## SnZrS₃ in Pnma
G0W0 with spin-orbit coupling results
computed electronic band gap: 1.99 eV
experimental value: band gap = 1.21 eV (powder, optical measurement)

## Hf4GaSb in P4/mcc
r²SCAN results
electronic density of states N(E_F) with SO coupling: 0.40 per eV per atom

## D024 Pt₃Hf in P6₃/mmc
r2SCAN with spin–orbit coupling results
remark: The undoped crystal's own electrons and holes change the coefficient by 10 μV/K or more up to 10²⁰ per cm³ at 300 K, up to 10²¹ at 600 K and up to 10²¹ at 900 K, and the second set's often at heavier doping and lower temperature too. Those values, of which some even have their sign reversed, hang on the overlap, and on giving electrons and holes the same relaxation time. HSE06 gives these bands no gap
thermopower of the undoped material at 300 K assuming DOS-proportional scattering: 5 μV K⁻¹
thermopower of the undoped material at 600 K assuming DOS-proportional scattering: -1 μV K⁻¹
thermopower of the undoped material at 900 K assuming DOS-proportional scattering: -7 μV K⁻¹

## CaBiSbTiO₆ in R3
PBEsol+U results
electron effective mass: 1.21 mₑ

## Hf3GeB in Cmcm
r²SCAN results
number of 2p electrons per boron atom in filled states: 2.6
normalized first moment of the occupied B 2p projected density of states about E_F: -2.24 eV

## NbSn₂Al₃Ca₃O₁₄ in P321
r²SCAN results
volume per atom: 12.8 Å³ per atom

## In4ON3 in I-42m
r2SCAN+rVV10 results
net magnetic moment μ: 0.00 μB/atom

## AgRh₂Mg₃ in Cmmm
r²SCAN results
ΔH_f: -0.44 eV atom⁻¹

## Rb2Na4Be2O5 in P42/mnm
r²SCAN results
mean Rb Bader volume: 24.1 Å³
mean Na Bader volume: 8.6 Å³
mean Be Bader volume: 1.7 Å³
mean O Bader volume: 19.2 Å³

## Zn3PCl3 in Pm
r2SCAN+rVV10 results
distance between the nearest zinc and phosphorus atoms: 2.25 angstrom
distance between the nearest zinc and chlorine atoms: 2.29 angstrom

## Ba2CaCl6 in Immm
r2SCAN+rVV10 results
E_hull: 45 meV/atom
cohesive energy E_c: 4.53 eV atom⁻¹
density ρ: 3.28 g/cm³

## Pr6Ni2N in C2/m
r²SCAN results
modulus of elasticity in shear: 19 GPa
Young's modulus E: 50 GPa

## 2H-molybdenum(IV) selenide in P6₃/mmc, Se 3d5/2 core-level photoemission
HSE06 results
VBM-referenced binding energy (BE): 53.25 eV

## AlRu₁₀Nb₅B₄ in P4/m
r²SCAN results
ΔH_f: -0.58 eV atom⁻¹

## YMg2Pd in Cmcm
r²SCAN results
ε′(633 nm): -11
absorptive part ε_2 of the complex permittivity for 633 nm light: 18

## Rh₈Ge in I4/mmm, +3% biaxial strain in the (110) plane
PBEsol results
computed electronic band gap: 0.00 eV